Calculated properties

Within DFT-HSE06, substitutional Pm on the Mg site in MgHf2O5 (Cmcm) (remark: 4f levels left out) is found to have a transition level above valence band (+1/-1) of 5.71 eV, a transition level below conduction band (+1/-1) of 0.74 eV, a transition level above valence band (-1/-2) of 5.95 eV, a transition level below conduction band (-1/-2) of 0.50 eV, a transition level above valence band (-2/-3) of 6.30 eV and a transition level below conduction band (-2/-3) of 0.15 eV. Within DFT-r2SCAN, B2Al3As5 (I-4m2) (remark: doubtful) is found to have a mean electronic relative permittivity of 9.393 and a long-wavelength refractive index (mean over directions) of 3.065. Within PBEsol + SOC, RhPtSb2 (P-3m1) is found to have a resistivity at 300 K of 22.0 μΩ cm. Within r2SCAN+U+rVV10, K2AgCu2Cl6 (C2/m) is found to have an electrons per atom (filled shells, K 3p) of 6.0, a band centre from the Fermi level (filled shells, K 3p) of -12.74 eV, an electrons per atom (filled shells, Ag 4d) of 9.7, a band centre from the Fermi level (filled shells, Ag 4d) of -3.09 eV, an electrons per atom (filled shells, Cu 3d) of 9.7 and a band centre from the Fermi level (filled shells, Cu 3d) of -2.06 eV. Ga3Al2Bi3Sb2 (C2) was studied in SevenNet-l3i5 (machine-learned potential), where its lowest optical phonon at the zone centre (negative if imaginary) equals 46.99 cm⁻¹. A H interstitial in caesium hexafluorobismuthate (R-3) was studied in DD-RSH-CAM, where its transition level above valence band (+1/0) equals 6.11 eV, its transition level below conduction band (+1/0) equals 2.95 eV, its transition level above valence band (0/-1) equals 7.06 eV and its transition level below conduction band (0/-1) equals 2.01 eV. L10 TiRh was studied in DFT-r2SCAN (remark: the magnetic order is undecided), where its largest atomic moment equals 0.28 μB, its magnetisation equals 0.00 T, its size of the spin polarisation at Fermi level equals 0.00 % and its lead of parallel spins over the best other order equals -2 meV per magnetic atom. Within r2SCAN+rVV10, Zn3(OH)2Se2 (Fdd2) is found to have a magnetic moment of 0.00 μB/atom. Within r2SCAN+rVV10 with HSE06 band edges, R-3 Y6WO12(10-11) on R-3c AlF3(0001) is found to have a valence offset (film less substrate) of 4.42 eV and a conduction offset (film less substrate) of -1.91 eV. Within r2SCAN+rVV10, MoB-type tungsten monoboride (+4.5% uniaxial deformation along [100]) is found to have a volume of 10.5 Å³/atom. Experimentally, unstrained WB (I41/amd) has a volume of 10.27 Å³/atom (diffraction). Within r2SCAN+rVV10, MoAlSi (I4mm) is found to have a density of 5.88 g/cm³, an energy above competing phases of 110 meV/atom, a cohesive energy of 5.17 eV/atom and a states at Fermi level of 0.67 per eV per atom. C3H6BiI2NS2 (C2/c) was studied in r2SCAN+rVV10, where its bulk over shear modulus equals 2.31, its longitudinal sound speed equals 2.20 km/s, its transverse sound speed equals 1.15 km/s, its mean sound speed equals 1.29 km/s, its Debye temperature equals 147 K and its minimum lattice thermal conductivity equals 0.37 W/(m K). Within r2SCAN+U, Fe6OF11 (Amm2) is found to have a volume of 12.0 Å³/atom. CsKPtBi2 (Pmma) was studied in r2SCAN+rVV10 shifted to the HSE06 gap, where its refractive index at long wavelengths equals 3.84, its electronic permittivity equals 14.8, its refractive index at 589 nm equals 2.76, its birefringence at long wavelengths equals 1.732, its birefringence at 589 nm equals 0.705 and its onset of direct absorption at 1 per μm equals 0.56 eV. Holes in anosovite-type tritantalum pentanitride was studied in r2SCAN + SOC, where its Seebeck coefficient at 900 K (doping 1e+18 per cm³) equals 681 μV/K, its Seebeck coefficient at 900 K (doping 1e+19 per cm³) equals 483 μV/K, its Seebeck coefficient at 900 K (doping 1e+20 per cm³) equals 289 μV/K and its Seebeck coefficient at 900 K (doping 1e+21 per cm³) equals 117 μV/K. Within DFT-r2SCAN, BaNiIrAs2 (I-4m2) is found to have a log moment slope with log volume of 2.29 and a hydrostatic bulk modulus of 78.9 GPa.